{"compound": "Al2S3", "space_group": "C2/m", "method": "DFT-HSE06", "calculated band-gap energy [eV]": 2.6, "measured": "Al2S3 (α, P61): band gap = 4.1 eV (300 K)"}
{"compound": "Pd2GaBi", "space_group": "Pmmn", "method": "DFT-HSE06", "calculated band-gap energy [eV]": 0.0}
{"compound": "orthorhombic RuAl2", "space_group": "Fddd", "system": "biaxially strained by +2% in the (001) plane, cell otherwise fixed", "method": "DFT-PBEsol", "remark": "doubtful: the gap is so narrow that the bands may be crossed or inverted", "calculated band-gap energy [eV]": 0.1, "measured": "unstrained RuAl2 (Fddd): band gap = 0.3 eV (polycrystal, 95% dense, Arrhenius fit of resistivity above 500 K)"}
{"compound": "tetragonal In2GaP2Sb", "space_group": "I-4m2", "method": "HSEsol", "calculated band-gap energy [eV]": 0.7}
{"compound": "trigonal InGa2TeSe2", "space_group": "P3m1", "system": "at 1 GPa", "method": "DFT-r2SCAN", "calculated band-gap energy [eV]": 0.6}
{"compound": "monoclinic MgSn2O3", "space_group": "C2/m", "method": "r2SCAN+D3(BJ)", "calculated band-gap energy [eV]": 1.9}
{"compound": "monoclinic RhPt6In", "space_group": "C2/m", "method": "DFT-HSE06", "calculated band-gap energy [eV]": 0.0}
{"compound": "Fe6InGe", "space_group": "P4/mmm", "system": "+3% shear strain between [110] and [001]", "method": "DFT-HSE06", "remark": "doubtful: it relaxed to a cell whose proportions differ from the given one's by over 8%", "calculated band-gap energy [eV]": 0.0}
{"compound": "rhombohedral Cd2Mg2SeTe3", "space_group": "R3m", "method": "evGW0@r2SCAN", "calculated band-gap energy [eV]": 2.3}
{"compound": "monoclinic SrCe2PuAs4", "space_group": "P2/m", "method": "DFT-HSE06", "calculated band-gap energy [eV]": 0.0}
{"compound": "monoclinic KInSe2", "space_group": "C2/c", "method": "DFT-HSE06", "calculated band-gap energy [eV]": 2.5, "measured": "KInSe2 (C2/c): band gap = 2.71 eV (film, UV/visible spectroscopy)"}
{"compound": "cubic Cs2TlInCl6", "space_group": "Fm-3m", "method": "DFT-HSE06", "calculated band-gap energy [eV]": 3.2}